Simulation summary

Na3Cr2US6 (C2/m) by DFT (r2SCAN) => resistivity times mean free path along worst axis 676 ×10⁻¹⁶ Ω m², spin polarisation of current 100 %
defect chalcopyrite ZnGa2Se4 (I-4) by GW (G0W0@r2SCAN) => calculated band gap 2.9 eV; vs experiment: band gap = 2.2 eV (defect chalcopyrite, 298 K, approximate)
La3Rh2Ag2Si4 (Immm) by DFT (r2SCAN) => states at the Fermi level per eV per atom of its element (La 5d) 1.03, states at the Fermi level per eV per atom of its element (La 4f) 0.086, states at the Fermi level per eV per atom of its element (Rh 4d) 0.48, states at the Fermi level per eV per atom of its element (Ag 4d) 0.071, states at the Fermi level per eV per atom of its element (Si 3p) 0.33
non-crystalline O-Al-Si (25 at.% Al and 12.5 at.% Si, balance O), interstitial Ag atom (Ag_i), mean over sites by hybrid DFT (HSE06) (remark: this method missed its lab check; a learned potential made the glass; HSE06 spreads holes too much in silica; only 3 of 6 sites gave a value) => vertical level above valence band (charge +2 to +1) 1.52 eV, vertical level below conduction band (charge +2 to +1) 4.15 eV
delafossite silver indium oxide (R-3m) by DFT (r2SCAN) (remark: without LO-TO splitting) => highest zone-center phonon 611 cm⁻¹; vs experiment: highest zone-centre phonon = 614 cm⁻¹ (3-layer polytype, powder, Raman)
La5Sn3Cl (P63/mcm), 119Sn Mössbauer spectrum by DFT (r2SCAN) => isomer shift against CaSnO3 or SnO2 (Sn) 1.87 mm/s, quadrupole splitting (Sn) -0.75 mm/s, field gradient Vzz (Sn) 9.02 ×10²¹ V/m², field gradient's asymmetry (Sn) 0.12
Zn2HfSnO6 (R3) by r2SCAN+rVV10 => formation energy -2.3 eV per atom
ZrNbNiP (P21/m) by DFT (r2SCAN) => plasma frequency 3.59 eV, rms Fermi velocity 3.10 ×10⁵ m/s, resistivity times mean free path 12.8 ×10⁻¹⁶ Ω m², lowest plasma frequency 2.31 eV, highest plasma frequency 4.94 eV, resistivity times mean free path along best axis 6.95 ×10⁻¹⁶ Ω m²